DFT results

With DFT (r2SCAN), we obtain for Mg3GaN3 in Cc a formation energy of -0.7 eV per atom.
Calculations on ZnRh<sub>5</sub>Zr<sub>2</sub>B<sub>2</sub> in P4/mbm with DFT (r2SCAN) yield a formation energy of -0.8 eV per atom.
Calculations on PbNa<sub>2</sub>At<sub>4</sub> in Cmmm with r²SCAN+rVV10 yield a formation energy of -1.0 eV per atom.
With DFT (LDA), we obtain for Cs<sub>4</sub>Au<sub>2</sub>PBi in Amm2 a formation energy of -0.5 eV per atom.
Calculations on TlInP2Se6 in P-1 with r²SCAN+rVV10, corrected for spin-orbit coupling yield a formation energy of -0.4 eV per atom.
Calculations on CrZrP in Pnma with DFT (r2SCAN) yield a formation energy of -1.0 eV per atom.
With DFT (r2SCAN), we obtain for BaZrO3 in I4/mcm a formation energy of -3.6 eV per atom. Experimentally, BaZrO3 (Pm-3m) has a formation enthalpy of -423.2 kcal/mol (298 K).
Calculations on Rb<sub>3</sub>CsO<sub>4</sub> in C2 with DFT (PBEsol) yield a formation energy of -1.1 eV per atom.
Calculations on Al<sub>4</sub>TiZr in F-43m with DFT (r2SCAN) yield a formation energy of -0.5 eV per atom.
Calculations on rocksalt gadolinium arsenide with r²SCAN+rVV10 yield a formation energy of -1.8 eV per atom. In the lab, it shows a formation enthalpy of -74.4 kcal/mol (NaCl structure).
With DFT (r2SCAN), we obtain for Cu<sub>3</sub>SiS<sub>4</sub> in I-42m a formation energy of -0.5 eV per atom.
Calculations on NF<sub>3</sub> (nitrogen trifluoride) in Fd-3 with rev-vdW-DF2 yield a formation energy of -0.5 eV per atom.
Calculations on AlPdTcTi in F-43m with hybrid DFT (HSE06) (remark: doubtful: it includes the strain energy of another functional's geometry) yield a formation energy of -0.8 eV per atom.
With hybrid DFT (HSE06), we obtain for CuLi<sub>3</sub>S<sub>2</sub> in Ibam a formation energy of -1.2 eV per atom.
With DFT (LDA), we obtain for VW<sub>2</sub>S<sub>5</sub>Te in Cm (remark: doubtful: it includes the strain energy of another functional's geometry) a formation energy of -0.9 eV per atom.
With PET-OMat-S (machine-learned potential), we obtain for PuGa3 in Pm-3m a formation energy of -0.4 eV per atom.
Calculations on ZrNbGa in I4/mmm with DFT (r2SCAN) yield a formation energy of -0.5 eV per atom.
With DFT (r2SCAN), we obtain for BaLaMg2Ru in P4/mmm a formation energy of -0.1 eV per atom.
With DFT (r2SCAN), we obtain for In<sub>3</sub>La in P6<sub>3</sub>/mmc a formation energy of -0.6 eV per atom. In experiments on In3La (AuCu3 type, Pm-3m), the formation enthalpy is -49.94 kcal/mol (298 K, DTA).
Calculations on LaPO4 in P213 with DFT (r2SCAN) yield a formation energy of -3.2 eV per atom. Experiment gives LaPO4 (P21/c) a formation enthalpy of -1994 kJ/mol (powder, 298 K, oxide melt solution calorimetry).
Calculations on InCaI<sub>3</sub> in Cmcm with vdW-DF3-opt1 yield a formation energy of -1.5 eV per atom.
Calculations on Ga<sub>4</sub>In<sub>3</sub>MgSr<sub>2</sub> in P-4m2 with DFT (r2SCAN) yield a formation energy of -0.4 eV per atom.
Calculations on orthorhombic silicon diarsenide with DFT (r2SCAN) yield a formation energy of -0.1 eV per atom. Experiment gives it a formation enthalpy of -11.1 kJ/mol, or -0.03835 eV/atom (298 K, direct synthesis drop calorimetry).
With DFT (r2SCAN), we obtain for PdIrSc<sub>2</sub> in P4/mmm a formation energy of -1.0 eV per atom.